| compound | space group | system | measured | functional | V/N [Å³ per atom] |
|---|---|---|---|---|---|
| TiTa3C2 | P21/c | no spin | - | r2SCAN | 13.6 |
| Ba3O2 | R-3m | - | - | r²SCAN+rVV10 | 27.6 |
| hexagonal Bi3 Mn1 Zr5 | P-62m | - | - | r2SCAN | 22.3 |
| orthorhombic Cr1 Sb1 Zr1 | Pnma | - | - | PBEsol | 18.7 |
| rocksalt HfC | Fm-3m | +1% isotropic strain within the (111) plane | - | SG4 | 12.4 |
| CsNaCd2P2 | P-3m1 | - | - | PET-OMat-S (machine-learned potential) | 28.3 |
| GdAgCd10O8S4 | P1 | - | - | r2SCAN | 16.9 |
| Fe4Al3Ge | P4/mmm | - | - | r2SCAN | 12.3 |
| Zr2Ni4ZnAl | P-3m1 | - | - | HSE06 | 14.4 |
| orthorhombic Co3 Mo1 W2 | Pmm2 | -1.2% isotropic strain within the (010) plane | - | PBEsol | 12.7 |
| orthorhombic Sc2 Te3 | Immm | - | Sc2 Te3 (Fddd): volume 29.41 Å³/atom (298 K, diffraction) | r²SCAN+rVV10 | 30.0 |
| 3R-CuInO₂ | - | - | volume 13.60 Å³/atom (diffraction) | LDA | 13.1 |
| monoclinic Ag1 Al1 Cd1 S3 | Cm | - | - | r2SCAN | 22.6 |
| tetragonal Fe1 Pt1 Rh4 | P4/mmm | - | - | r2SCAN | 13.8 |
| monoclinic Al4 Nb4 V1 W3 | P2/m | - | - | N12 | 16.1 |
| triclinic ordered Nb₂Se₁.₅S₁.₅ | P-1 | superlattice with a 2 + 2 repeat | - | PET-MAD-S 1.6 (machine-learned potential) | 19.6 |